KMnSb (P4/nmm) was studied in DFT (r2SCAN), where its mean Mn spin magnetic moment including the spin polarization it induces equals 4.71 μB. Within HSE06+SOC, electrons in Tl$_{6}$TeO$_{12}$ (R$\bar{3}$) is found to have a maximum power factor per unit relaxation time (PF/τ) at 300 K of 1.5 ×10¹⁰ W/(m K² s), a maximum power factor per unit relaxation time (PF/τ) at 600 K of 4.2 ×10¹⁰ W/(m K² s) and a maximum power factor per unit relaxation time (PF/τ) at 900 K of 7.7 ×10¹⁰ W/(m K² s). C$_{10}$H$_{16}$Br$_{3}$HgN (P$\bar{1}$) was studied in r²SCAN+rVV10, where its N 2p orbital occupancy per atom equals 2.4, its N 2p-band center vs. VBM (occupied states) equals -5.94 eV, its H 1s orbital occupancy per atom equals 0.7, its H 1s-band center vs. VBM (occupied states) equals -5.10 eV, its Hg 5d orbital occupancy per atom equals 10 and its Hg 5d-band center vs. VBM (occupied states) equals -5.38 eV. Within band alignment in G0W0 (on r²SCAN's bands), a SnIrSe(001) slab (P2$_{1}$/c) (remark: about 0.5 eV less on a face of like energy) is found to have a G₀W₀ CBO vs. InP at the lowest-energy facet of 0.12 eV. C12H26Cl2N6O12Pd (P-1) was studied in r²SCAN+rVV10, where its V/N equals 8.6 Å³ per atom. SrHOBr (P6$_{3}$mc) was studied in DFT-LDA, where its harmonic average of the effective mass of holes over crystal directions equals 1.243 m_e. Within DFT (r2SCAN), Tl$_{3}$CdNp$_{2}$O$_{9}$ (P$\bar{3}$m1) is found to have an electron eff. mass (ab plane) of 20 m_e and a m$_{e}$* along c of 16 m_e. NH$_{4}$WCl$_{6}$ (C2/c) was studied in r²SCAN+U+rVV10, where its N 2p orbital occupancy per atom equals 4.2, its N 2p-band center vs. VBM (occupied states) equals -8.32 eV, its H 1s orbital occupancy per atom equals 0.4, its H 1s-band center vs. VBM (occupied states) equals -8.32 eV, its W 5d orbital occupancy per atom equals 3.7 and its W 5d-band center vs. VBM (occupied states) equals -3.95 eV. Within HSE06+SOC, MoS2 (P-6m2) is found to have a thermopower of the undoped material at 900 K assuming DOS-proportional scattering of 453 μV/K. Ni4B3 (Pnma) was studied in r²SCAN+D3, where its V/N equals 8.1 Å³ per atom. In the lab, it shows a volume of 8.36 Å³/atom (diffraction). Na$_{2}$BaOS (Cmcm) was studied in DFT (r2SCAN), where its convex hull distance ΔE$_{hull}$ equals 57 meV per atom, its cohesive energy (E$_{coh}$) equals 3.81 eV atom⁻¹ and its density equals 3.71 g/cm^3. BiMgIO$_{6}$ (P312) (for T = 600 K) was studied in DFT (r2SCAN), where its frequency at which the normalised accumulated lattice thermal conductivity for 100 nm crystallites reaches 50% equals 73 1/cm and its frequency at which the normalised accumulated lattice thermal conductivity for 100 nm crystallites reaches 90% equals 463 1/cm. Within r²SCAN+rVV10, hexagonal PdTe (10$\bar{1}$0)/CuAu-type NbIr (110) is found to have a work of separation of 2.78 J/m2, a minimum atom–atom distance between film and substrate of 2.54 Å and a contact potential difference Φ(film) − Φ(substrate) of 0.298 eV. RbNH2SO3 (Pbca) was studied in DFT (r2SCAN), where its heat of formation equals -1.24 eV atom⁻¹. Within DFT (r2SCAN), MgZrZn$_{4}$ (P6/mmm) is found to have a V/N of 16.8 Å³ per atom. Within r²SCAN+rVV10, SrAgSBr (R$\bar{3}$m) is found to have a V/N of 26.9 Å³ per atom. Within r²SCAN+rVV10 with HSE06 band edges, Ge$_{\mathrm{Te}}$ in alpha-GeTe (growth conditions giving the lowest defect formation energy) (remark: further charges may be stable) is found to have a formation energy E$_{f}$ of the defect with charge 0 for a Fermi level at the top of the valence band of 1.39 eV, a formation energy E$_{f}$ of the defect with charge -1 for a Fermi level at the top of the valence band of 1.39 eV and a formation energy E$_{f}$ of the defect with charge -2 for a Fermi level at the top of the valence band of 1.39 eV. Within hybrid DFT (HSE06), the (001) surface of CaMgIn (Pnma) (13.1 Å film) (remark: doubtful: it includes the strain energy of another functional's geometry) is found to have a surface formation energy of 0.82 J/m2. YScO$_{2}$(O$_{2}$) (Cm) was studied in DFT (r2SCAN), where its effective electron mass at 2° to the a direction equals 1.0 m_e, its electron effective mass along the b axis equals 3.0 m_e and its electron effective mass at 2° from the normal to the ab plane equals 13 m_e. Within DFT (r2SCAN), neutral v$_{\mathrm{Ba}}$ in BaPd$_{2}$S$_{4}$ (P2$_{1}$/m) (barium-rich environment) is found to have an unrelaxed defect formation energy of 7.10 eV. KSr$_{4}$(BO$_{3}$)$_{3}$ (Ama2) was studied in DFT (r2SCAN) (remark: without LO-TO splitting), where its highest optical phonon frequency at Γ equals 1286 1/cm. Within DFT (r2SCAN), LaPaN$_{2}$Te (I4mm) is found to have an electron eff. mass (ab plane) of 4.0 m_e and a m$_{e}$* along c of 0.67 m_e. a Fe$_{2}$TiO$_{5}$(001) slab (Cmcm) (Fe termination above O, from the bulk band edges) was studied in hybrid DFT (HSE06), where its surface ionization potential equals 6.50 eV. Within r²SCAN+rVV10, tetragonal YB$_{4}$ (001)/tetragonal NbP (001) is found to have a minimum atom–atom distance between film and substrate of 1.87 Å.